Simulation summary

r2SCAN with HSE06 band edges predicts that interstitial hydrogen (H_i) in CuZn3InS5 (space group P1) (in the growth that favours it most) has a formation energy with Fermi level in mid gap of 1.50 eV.

In the lab, Mo0.5W0.5C (alloy, P-6m2) shows a bulk modulus of 399.9 GPa (in situ high-pressure XRD). r2SCAN meta-GGA predicts that WMoC2 (space group P-6m2) has a bulk modulus of 384 GPa.

HSE06 hybrid DFT predicts that a random alloy of Pb0.257Ca0.743Te (space group Fm-3m) has a theoretical band gap of 2.79 eV.

r2SCAN+U gives NiGa2GeO6 (space group C2/c) (at 300 K) a lattice thermal conductivity of 21 W/(m K), an isotopically pure lattice thermal conductivity of 22 W/(m K), a lattice thermal conductivity in 100 nm grains of 9.2 W/(m K), a lattice thermal diffusivity of 7.3 mm²/s, an isochoric heat capacity of 2.90 MJ/(m³ K) and a heat capacity weighted anharmonic linewidth percent of frequency of 0.92.